Simulation summary

According to rev-vdW-DF2, montroydite (mercury oxide) has a volume per atom of 17 Å^3/atom. In experiments on it, the volume is 16.07 Å³/atom (diffraction).

At the DFT (PBEsol) level, Pb3SnS4 (space group R-3m) shows a volume per atom of 25 Å^3/atom.

At the r2SCAN+rVV10 level, HgSb2 (space group I41/amd) shows a volume per atom of 27 Å^3/atom.

At the BLYP level, fcc strontium (remark: doubtful: the pseudopotential, basis or grid may have caused an error) shows a volume per atom of 51 Å^3/atom. Measurements on it find a volume of 56.32 Å³/atom (diffraction).

According to DFT (r2SCAN), Cd5PbSe4Te2 (space group P3m1) has a volume per atom of 33 Å^3/atom.

At the DFT (r2SCAN) level, a random alloy of Ti1.167Nb3.833Te4 (space group I4/m) shows a volume per atom of 23 Å^3/atom.

According to r2SCAN+rVV10, Y2MgTe4 (space group C222) (non-spin-polarized) has a volume per atom of 32 Å^3/atom.

At the MS1 level, Sc3C2 (space group P-3m1) (external pressure of 5 GPa) shows a volume per atom of 16 Å^3/atom.

According to BEEF-vdW, ordered In0.8Ga0.2P0.2As0.8 (space group Imm2) has a volume per atom of 28 Å^3/atom.

According to SevenNet-0 (machine-learned potential), corundum-type V2O3 (space group R-3c) has a volume per atom of 11 Å^3/atom. When it is measured, the volume is 9.88 Å³/atom (diffraction).

According to hybrid DFT (HSE06), zirconium orthogermanate (space group C2/m) has a volume per atom of 13 Å^3/atom. Experiment gives ZrGeO4 (I41/a) a volume of 10.41 Å³/atom (diffraction).

According to optB86b-vdW, SnSi2 (space group P6/mmm) has a volume per atom of 20 Å^3/atom.